DFT results

Formula  Symmetry  System  Method  Remark  Result  observed
cubic beryllium telluride (110) on a tetragonal cadmium tin phosphide (110) substrate  -  -  DFT-HSE06  not checked against measurements  band offset VBM(BeTe) − VBM(CdSnP2) 0.11 eV; band offset CBM(BeTe) − CBM(CdSnP2) 1.29 eV  -
CoNbO4  C2/m  Co vacancy, in equilibrium with the phases into which the crystal would decompose  r²SCAN with HSE06 band edges  -  formation energy at the VBM for charge state -2 6.89 eV; formation energy at the VBM for charge state -3 9.40 eV  -
Sr2Lu2Cu2Se3S3  Cm  +1.5% uniaxial strain along [010]  PET-MAD-S 1.6 (machine-learned potential)  -  strain energy Es 1.776 meV per atom; tension-positive uniaxial stress 1.690 GPa  -
K2BaCaCl6  P21/c  -  r²SCAN+rVV10  -  first-neighbor distance r(Ca–Cl) 2.71 Å; first-neighbor distance r(Ba–Cl) 3.02 Å; first-neighbor distance r(K–Cl) 3.10 Å  -
Fe-Co-Ni compound FeCo2Ni2  R3m, #160  (0001) biaxial strain, ε = -0.75%  HSEsol  -  theoretical band gap 0.0 eV  -
ordered GaP0.6Sb0.4  R3m, #160  -  PET-OMAD-S (machine-learned potential)  -  minimum optical phonon frequency ω_min at the Γ point (imaginary modes negative) 37.23 1/cm  -
lanthanum manganese tin germanide LaMn6Sn4Ge2  P6/mmm, #191  -  r²SCAN + spin-orbit coupling  -  orbital magnetic moment of lanthanum with spins along c -0.004 Bohr magnetons  -
P-43m Cu3NbS4(110) on R3m BaTiO3(11-20)  -  -  r²SCAN+rVV10  -  separation work 0.934 J/m2; shortest distance across the interface 1.92 Å; interface dipole barrier 2.19 eV  -
V6Sc3Lu3Ge5Si  Imm2, #44  double counting: fixed, bands: pbesol, kelvin: 600  PBEsol+DMFT at 600 K with a fixed double counting, paramagnetic  -  theoretical paramagnetic-phase band gap from dynamical mean-field theory 0.0 eV; m*/m_DFT from DMFT 1.47; DMFT-calculated electronic heat capacity coefficient per f.u. 88.2 mJ/(mol K²); largest PM-state long-lived site magnetic moment along one axis calculated with DMFT 0.85 Bohr magnetons; largest unscreened (instantaneous) local moment along one axis within DMFT 2.09 Bohr magnetons  -
ZnNi2O4  I41/a  -  r²SCAN+U  may be too low, without LO-TO splitting  maximum phonon wavenumber 679 1/cm  -
platinum ditelluride (PtTe2)  P6_3mc, #186  -  r²SCAN+rVV10  -  mean atomic volume 26 Å³/atom  PtTe2 (P-3m1): volume 24.43 Å³/atom (diffraction)
UK2OS3  Immm, #71  -  DFT-HSE06  -  theoretical minimum direct band gap 1.68 eV; theoretical band gap with SOC 1.33 eV; theoretical minimum direct band gap with spin-orbit coupling 1.33 eV  -
monoclinic hafnium oxide  P2_1/c, #14  Al-Ti pair (Al_Hf–Ti_Hf)  PBE0  -  binding energy Eb (isolated defects minus complex) for Al_Hf[0] + Ti_Hf[0] -> (Al_Hf–Ti_Hf)[0] 0.16 eV; binding energy Eb (isolated defects minus complex) for Al_Hf[-] + Ti_Hf[0] -> (Al_Hf–Ti_Hf)[-] 0.13 eV; binding energy Eb (isolated defects minus complex) for Al_Hf[-] + Ti_Hf[-] -> (Al_Hf–Ti_Hf)[2-] -0.12 eV; binding energy Eb (isolated defects minus complex) for Al_Hf[-] + Ti_Hf[2-] -> (Al_Hf–Ti_Hf)[3-] -0.20 eV  -
CaYCuSe3  Cmcm  -  HSE06 + spin-orbit coupling  -  intrinsic electrical conductivity divided by the relaxation time at 900 K 8.6e-05 ×10¹⁸ per Ω m s  -
silver bismuth oxide Ag3BiO3  I4_1, #80  Ag-on-Bi antisite defect, 8b lattice site, (x, y, z) = (0.1, 0.78, 0.63), host decomposition phases as chemical reservoirs  r²SCAN with HSE06 band edges  -  formation energy at the VBM for charge state -2 3.19 eV; formation energy at the VBM for charge state -3 5.97 eV; formation energy at the VBM for charge state -4 8.57 eV  -
Ti-Co-Ir compound Ti4CoIr  I4_1md, #109  -  DFT-r2SCAN  -  net magnetic moment μ 0.0 μB/atom  -
Sc4O4S3  Amm2, #38  -  DFT-r2SCAN  signs depend on the cell's orientation  piezoelectric charge coefficient d15 -24.4 pC/N; piezoelectric charge coefficient d24 -62.3 pC/N; piezoelectric charge coefficient d31 -1.5 pC/N; piezoelectric charge coefficient d32 -0.1 pC/N; piezoelectric charge coefficient d33 0.2 pC/N  -
silver(111)/orthorhombic perovskite-type sodium tantalate (010) interface  -  -  r²SCAN+rVV10  -  interfacial distance 2.51 Å  -
HgCd3Cl8  R-3m  interstitial H  r²SCAN+rVV10 with HSE06 band edges  further charges may be stable  (+/-) CTL above the VBM 2.69 eV; (+/-) CTL below the CBM 1.08 eV  -
YNdNBr3  C2/m, #12  -  r²SCAN+rVV10  4f levels left out  convex hull distance ΔE_hull 14 meV per atom; calculated density 5.04 g/cc  -
nickel protactinium uranium sulfide NiPaU2S5  Cmc2_1, #36  -  DFT-r2SCAN  -  Drude plasma frequency 0.99 eV; √⟨v_F²⟩ 1.71 ×10⁵ m/s; product of resistivity and mean free path 110 ×10⁻¹⁶ Ω m²; ħω_p,min 0.43 eV; largest intraband plasma frequency 1.30 eV; product of resistivity and electron mean free path along the most favourable axis 63.9 ×10⁻¹⁶ Ω m²  -
dinickel boride (Ni2B)  I4/mcm, #140  under an applied pressure of 6 GPa  DFT-PBEsol  without LO-TO splitting  ω_max(Γ) 520 1/cm  -
Zr-Fe-Ga compound Zr3Fe8Ga  P3m1, #156  -  DFT-r2SCAN  -  compression modulus 137 GPa  -
Ni-In compound Ni3In  I4/mmm, #139  -  DFT-r2SCAN  -  3d orbital population per Ni atom (occupied states) 8.9; DOS-weighted average of E − EF over occupied Ni 3d states -1.68 eV; 5s orbital population per In atom (occupied states) 1.3; DOS-weighted average of E − EF over occupied In 5s states -6.81 eV; 5p orbital population per In atom (occupied states) 2.6; DOS-weighted average of E − EF over occupied In 5p states -3.85 eV  -
ScSeS  P-1  at 300 K  DFT-r2SCAN  -  lattice thermal conductivity 2.7 W m⁻¹ K⁻¹; lattice thermal conductivity without isotope scattering 2.8 W m⁻¹ K⁻¹; κL at 100 nm grain size 2.1 W m⁻¹ K⁻¹; phononic thermal diffusivity 1.5 mm²/s; isochoric heat capacity per unit volume 1.78 MJ/(m³ K); mode-heat-capacity-weighted average anharmonic linewidth as a percentage of frequency 2.7  -
Ga2In5NSb6  R3m, #160  -  DFT-HSE06  -  theoretical band gap 0.0 eV  -
titanium silicon carbide MAX phase  -  -  DFT-r2SCAN  -  average frequency weighted by the Ti partial VDOS 302 1/cm; average frequency weighted by the Si partial VDOS 225 1/cm; average frequency weighted by the C partial VDOS 605 1/cm  -
nickel aluminum telluride Ni5AlTe2  I4/mmm, #139  -  r²SCAN+rVV10  -  ε2 at 0.5 eV excluding the intraband (Drude) term 36; ε2 at 0.75 eV excluding the intraband (Drude) term 39; ε2 at 1 eV excluding the intraband (Drude) term 25; ε2 at 1.25 eV excluding the intraband (Drude) term 31; ε2 at 1.5 eV excluding the intraband (Drude) term 37; ε2 at 2 eV excluding the intraband (Drude) term 23  -
Sc4Ni2IrCu  R-3m  -  DFT-r2SCAN  -  Drude plasma frequency 4.76 eV; √⟨v_F²⟩ 5.09 ×10⁵ m/s; product of resistivity and mean free path 11.6 ×10⁻¹⁶ Ω m²; ħω_p,min 4.72 eV; largest intraband plasma frequency 4.78 eV; product of resistivity and electron mean free path along the most favourable axis 11.5 ×10⁻¹⁶ Ω m²  -
silica (SiO2)  I-42d, #122  (100) facet  DFT-r2SCAN  -  specific surface energy 1.3 J/m2  SiO2 (phase not stated): mean surface energy 0.307 J/m² (silica)
strontium rhodium oxide SrRhO3  I4/mcm, #140  -  DFT-r2SCAN  -  unscreened Drude plasma frequency ħω_p 2.16 eV; minimum principal-axis bare plasma energy ħω_p,min 1.82 eV; αs (opaque sample) 60 %; daylight transmission at 10 nm thickness 43 %; hyperbolic bandwidth 0.00 eV; average interband ε₂ between 800 and 2500 nm 11  -
HgAgNaGeSSe3  P1, #1  (010) biaxial strain, ε = +2%  DFT-r2SCAN  -  minimum optical phonon frequency ω_min at the Γ point (imaginary modes negative) 24.43 1/cm  -